Simulation summary

C2S2Cl4 (P21/c, no. 14) was studied in r2SCAN+rVV10, where its calculated E_gap equals 3.13 eV. Within r2SCAN+rVV10, RbHoTe2 (R-3m, no. 166) is found to have an atomic volume of 36.5 A^3/atom. HfZr2GeS8 (C222) was studied in GGA-PBEsol, where its orientationally averaged effective hole mass (harmonic average) equals 0.665 m₀. CaBi2Se4 (R-3m) was studied in HSE06, with r2SCAN's spin-orbit correction, where its calculated band gap energy E_g of the photodiode material equals 0.84 eV. Cu3Co3Te2O12 (I213) was studied in r2SCAN+U, where its mass density equals 6.14 g/cm³ and its energy above the lowest-energy combination of other phases equals 4 meV per atom. Within r²SCAN, Ag2ZnSiO4 (Pc, no. 7) (uniaxial strain ∥ [001]: +1%, transverse dimensions constant) is found to have a min. optical phonon freq. at Γ (imag. as negative) of 41.34 1/cm. Within HSE, F replacing O in Pb2B2O5 (P1, no. 1) (crystallographic site 1a located at 0.9, 0.43, 0.41) is found to have a transition level (+1/-1) above E_v of 3.10 eV and a transition level (+1/-1) below E_c of 0.66 eV. Within HSE06 with spin–orbit coupling, electrons in the conduction band of BiAsS3 (Pnma, no. 62) is found to have a S (300 K, doping 1e+18 cm⁻³) of -462 uV/K, a S (300 K, doping 1e+19 cm⁻³) of -270 uV/K, a S (300 K, doping 1e+20 cm⁻³) of -107 uV/K and a S (300 K, doping 1e+21 cm⁻³) of -21 uV/K. Within r²SCAN, NiAu2Ag (Cm, no. 8) is found to have a DOS within ~0.4 eV of E_F of 0.796 states/eV per atom, a Hill-averaged shear modulus G_H of 28.88 GPa, a VRH-averaged elastic modulus E of 81.34 GPa, a maximum zone-centre vibrational frequency of the computational cell of 197.7 1/cm, a Poisson's ratio ν_H in the Hill approximation of 0.408 and a polycrystalline longitudinal elastic wave velocity v_l of 3.551 km s⁻¹. Within GGA-PBEsol, Al3As2Sb (Cmc21, no. 36) is found to have a min. optical phonon freq. at Γ (imag. as negative) of 45.51 1/cm. Within r²SCAN, ScRuGa (P-62m, no. 189) is found to have an electric field gradient (EFG) V_zz at scandium nuclei of -2.19 ×10²¹ V/m², a scandium electric field gradient (EFG) asymmetry parameter of 0.86, a magnitude of e²qQ/h at the Sc site of 11.6 MHz, a highest pure quadrupole resonance frequency of scandium of 2.30 MHz, an electric field gradient (EFG) V_zz at ruthenium nuclei of 4.61 ×10²¹ V/m² and a ruthenium electric field gradient (EFG) asymmetry parameter of 0.20. Within DD-RSH-CAM, a neutral vacancy on the Se sublattice (next to 2 Cd and 2 Zn) in CdZn2Se3 (I-4m2, no. 119) (supercell of 30 atoms) is found to have a calculated largest gap near E_F of 2.424 eV and a calculated ε(lowest unoccupied) − ε(highest occupied) of 2.424 eV. Cs2Rb2RuO4 (C2/m, no. 12) was studied in r²SCAN, where its occupation n_2p per O atom equals 5.1 and its normalized first moment of the occupied O 2p projected density of states about the VBM equals -2.57 eV. rock-salt indium arsenide (Fm-3m, no. 225) was studied in GFN1-xTB (tight binding), where its atomic volume equals 19.5 A^3/atom. Experimentally, InAs (F-43m) has a volume of 27.79 Å³/atom (diffraction). LaSb3Se6 (P21/m, no. 11) was studied in r2SCAN+rVV10, where its band-gap shift per unit pressure equals -2.1 meV/GPa, its calculated dE_g/d ln V equals 0.06 eV, its calculated slope of the minimum direct gap vs. ln(V/V_0) equals -1.42 eV and its bulk modulus under hydrostatic loading equals 28.7 GPa. Within HSE, C8H12Cl6N6O2Sn (P-1, no. 2) is found to have a calculated lowest direct bandgap of 4.06 eV, a bandgap calculated with spin–orbit coupling (SOC) of 3.95 eV and a calculated lowest direct bandgap including spin-orbit interaction of 4.06 eV.